{"formula": "cubic carbon", "sg": "No. 227", "xc": "PBEsol", "mean lattice thermal conductivity at 300 K [W/(m K)]": 2356, "mean lattice thermal conductivity at 300 K with a single isotope of each element [W/(m K)]": 3244, "lab value": "thermal conductivity 2400 W/(m K) (single crystal, 295 K)"}
{"formula": "Ga2Al2AsSb3", "sg": "P3m1", "xc": "PBEsol", "remark": "doubtful", "mean lattice thermal conductivity at 300 K [W/(m K)]": 17.69, "lattice thermal conductivity along the c axis at 300 K [W/(m K)]": 16.29, "mean lattice thermal conductivity at 300 K with a single isotope of each element [W/(m K)]": 17.95}
{"formula": "rhombohedral Mg4SeTe3", "sg": "No. 160", "xc": "r²SCAN", "remark": "doubtful", "mean lattice thermal conductivity at 300 K [W/(m K)]": 10.72, "mean lattice thermal conductivity at 300 K with a single isotope of each element [W/(m K)]": 11.26}
{"formula": "zinc-blende InSb", "sg": "F-43m", "case": "+1.2% uniaxial strain along [001]", "xc": "r²SCAN", "mean lattice thermal conductivity at 300 K [W/(m K)]": 16.07, "lattice thermal conductivity across the c axis at 300 K [W/(m K)]": 15.99, "lattice thermal conductivity along the c axis at 300 K [W/(m K)]": 16.22, "mean lattice thermal conductivity at 300 K with a single isotope of each element [W/(m K)]": 16.18, "lab value": "InSb (F-43m): thermal conductivity 0.16 W/(cm K) (300 K, lattice part, n-type), thermal conductivity 18 W/(m K) (1e+17 carriers per cm³, 273 K, n-type); unstrained InSb (F-43m): thermal conductivity 16 W/(m K) (300 K, lattice part)"}